compound	symmetry	system	functional	remark	electronic specific heat coefficient [mJ/(mol K²)]	measured
GaIrV	P-62m	(10-10) face, 6.2-Å-thick slab	PBEsol+DMFT	doubtful: the result may owe much to the strain of another method's geometry	24.126	-
Pd₃Al	Pm-3m	-	PBEsol+DMFT	-	5.860	-
GaCo₂V	P4/mmm	P4/mmm chemical order, 67% hetero-pairs	PBEsol+DMFT	-	26.644	-
Bi₂CoLa₄	I4/mmm	-	PBEsol+DMFT	-	16.065	-
PdNiSr₆Ba₄	Pmmm	-	PBEsol+DMFT	-	31.28	-
Al₂AgCuCo	Cmcm	-	PBEsol+DMFT	-	82.50	-
hexagonal Cr₂N	-	-	PBEsol+DMFT	-	12.510	-
Nb₂WCN₂	Amm2	-	PBEsol+DMFT	-	1.104	-
CoNi2	C2/m	-3% uniaxial strain along [010]	PBEsol+DMFT	-	57.63	-
Ta2Mo3C2N3	P3m1	-	PBEsol+DMFT	-	5.13	-
Co₄TiGe₃	I4/mmm	-	PBEsol+DMFT	-	48.232	-
Ti4CO	I41md	(110) surface, 9.9 Å film	PBEsol+DMFT	-	18.906	-
InCo₃Mg₂	Cmmm	with the lattice vectors of Mg₂Rh₃In	PBEsol+DMFT	-	31.296	-
AgRhSr₂N	P4/mmm	-	PBEsol+DMFT	-	4.505	-
Mo₅TiGe₂	P-4m2	-	PBEsol+DMFT	-	10.016	-
alpha-VIr	Cmmm	-	PBEsol+DMFT	-	4.738	-
Pd₄RuFe₃Sc₈	I4/mmm	-	PBEsol+DMFT	-	12.37	-
MoZrSe₃Te	P3m1	-	PBEsol+DMFT	-	4.920	-
Ta4Nb4MnFe	Cmmm	-	PBEsol+DMFT	-	22.29	-
RhNi4Cu4	I4/mmm	-	PBEsol+DMFT	-	51.822	-
V₆C₃N₂	C2/m	-	PBEsol+DMFT	-	20.13	-
NbTa₂Si₃C₆	P3m1	-	PBEsol+DMFT	-	9.06	-
Al₃ZnRu₂	P4/mmm	(101) face, 5.8-Å-thick slab	PBEsol+DMFT	-	8.508	-
SnPdAu₂	R3m	-	PBEsol+DMFT	-	3.656	-
V2Cr3Ru	R-3m	-	PBEsol+DMFT	-	39.762	-
Zn₂Ni₆Ge	P-62m	-	PBEsol+DMFT	-	22.860	-
Ni₅Cd	P-62m	-	PBEsol+DMFT	-	95.52	-
AlPtRh₂	P4/mmm	-	PBEsol+DMFT	-	7.280	-
Co₄RuNb	F-43m	(111) in-plane biaxial strain of +0.75%	PBEsol+DMFT	-	75.72	-
PdPS	P213	-	PBEsol+DMFT	-	3.204	-
LiRhGa2	Fm-3m	-	PBEsol+DMFT	-	3.532	Sommerfeld coefficient = 4.72 mJ/(mol K²)
Cu₄Ti₃	I4/mmm	biaxially strained by +2% in the (001) plane, cell otherwise fixed	PBEsol+DMFT	-	15.883	-